Crystal & Space group & Case & Method & Result & expt. \\
\hline
ReAlSi & No. 129 & - & DFT (r2SCAN) & formation energy -0.52 eV/atom & - \\
Na$_2$Be(N$_3$)N & No. 14 & - & DFT (r2SCAN) & theoretical density 1.90 g/cm³; signed distance to the hull of all other phases (positive above) 84 meV per atom; atomization energy per atom 3.90 eV/atom & - \\
211 MAX phase Nb$_2$AlC & - & - & DFT (r2SCAN) & resistivity ρ at 300 K 16.1 uOhm cm & resistivity = 39 μΩ cm (211 MAX phase, 300 K) \\
zinc blende cadmium telluride & - & (111) plane strained biaxially by +2.25% & DFT (PBEsol) & lowest zone-centre optic mode frequency (negative when imaginary) 134.1 cm-1; lattice thermal conductivity at 300 K, averaged over x, y and z 6.073 W/m-K; 300 K lattice thermal conductivity (LTC) transverse to the c axis 6.032 W/m-K; κ$_{ph}$ ∥ c at 300 K 6.154 W/m-K; directionally averaged lattice thermal conductivity at 300 K without isotope scattering 6.188 W/m-K & unstrained CdTe (F-43m): thermal conductivity = 0.06 W/(cm K) (300 K), thermal conductivity = 7.5 W/(m K) (300 K), thermal conductivity = 6.28 W/(m K) (lattice part) \\
ceria (CeO$_2$) & No. 225 & P = 2 GPa & DFT (PBEsol) & length of lattice vector a 5.380 Å; theoretical density 7.343 g/cm³; mean nearest-neighbor separation 2.329 Å; minimum first-shell distance around Ce 2.329 Å; maximum first-shell bond length around cerium 2.329 Å; relative change in volume ΔV/V$_0$ -1.002 % & CeO2 (cubic, Fm-3m) at ambient pressure: density = 7.3 g/cm³; CeO2 (fluorite, Fm-3m) at ambient pressure: a = 5.41 Å (X-ray diffraction) \\
BaPb2MgF8 & P4/mmm & - & hybrid DFT (HSE06) & net magnetization 0.00 μB/atom & - \\
InAl$_2$N$_3$ & No. 119 & - & DFT (PBEsol) & lowest zone-centre optic mode frequency (negative when imaginary) 156.6 cm-1; lattice thermal conductivity at 300 K, averaged over x, y and z 87.27 W/m-K; 300 K lattice thermal conductivity (LTC) transverse to the c axis 106.8 W/m-K; directionally averaged lattice thermal conductivity at 300 K without isotope scattering 87.82 W/m-K & - \\
Sr3Co3Te2O12 & R3 & - & r2SCAN+U & theoretical density 5.98 g/cm³; signed distance to the hull of all other phases (positive above) 59 meV per atom & - \\
GaAlN2 & P3m1 & -2.4% biaxial strain in the (0001) plane & DFT (PBEsol) & volume per atom 10.6 Å^3/atom & - \\
Mo2CrSi6 & I4/mmm & - & DFT (r2SCAN) & calculated band gap E$_g$ 0.00 eV & - \\
LuTa$_7$Ru$_2$ & No. 123 & ISPIN = 1 & DFT (r2SCAN) & theoretical density 15.51 g/cm³; atomization energy per atom 7.51 eV/atom; electronic density of states at the Fermi level N(E$_F$) 0.873 per eV per atom & - \\
gallium phosphide & No. 166 & (0001) plane strained biaxially by +3.6% & DFT (PBEsol) & lowest zone-centre optic mode frequency (negative when imaginary) 67.00 cm-1 & - \\
Mn$_3$Fe$_2$O$_8$ & No. 12 & - & DFT (r2SCAN) & volume per atom 11.3 Å^3/atom & - \\
ZrTe$_4$ & No. 124 & - & PBEsol with the coupling to phonons & γ 4.65 mJ/(mol K²) & - \\
Mn$_2$Fe$_2$Co$_3$Ni & No. 123 & species: F2, start: crystal & DFT (PBE) & F$_2$ uptake by weight in the first reaction step 8.3 % & - \\
MgHgSe$_2$ & No. 122 & - & DFT (r2SCAN) & theoretical density 5.71 g/cm³; signed distance to the hull of all other phases (positive above) 17 meV per atom; atomization energy per atom 2.66 eV/atom & - \\